crystal, space group, case, method, V/N [Å³/atom], experiment
PtLaMgGe₂, I-4m2, -, DFT-r2SCAN, 20, -
Zn₃Cd₂S₂Se₃, R3m, -, PET-OMat-S (machine-learned potential), 25, -
YLiTeS, R3m, -, r2SCAN+rVV10, 24, -
Ga₂Se₂S, Cm, -, r2SCAN+D3(BJ), 22, -
ZrNb2C2, Immm, -, DFT-r2SCAN, 14, -
DyPbTlCl₆, P-31c, -, r2SCAN+rVV10, 32, -
Al₂Ti, I4₁/amd, -, DFT-r2SCAN, 16, Al2Ti (Cmmm): volume 16.09 Å³/atom (diffraction)
Mn₃W₅, P4/mmm, -, DFT-PBEsol, 14, -
RuZnLa₂O₆, P2₁/m, -, DFT-r2SCAN, 13, -
MoV₅, P-3m1, +1.2% isotropic strain within the (0001) plane, DFT-r2SCAN, 14, -
Bi₁₂Ir₄Ba, Im-3, -, r2SCAN+rVV10, 28, -
Y2Cu2O5, Pnma, -, DFT-r2SCAN, 14, volume 13.77 Å³/atom (diffraction)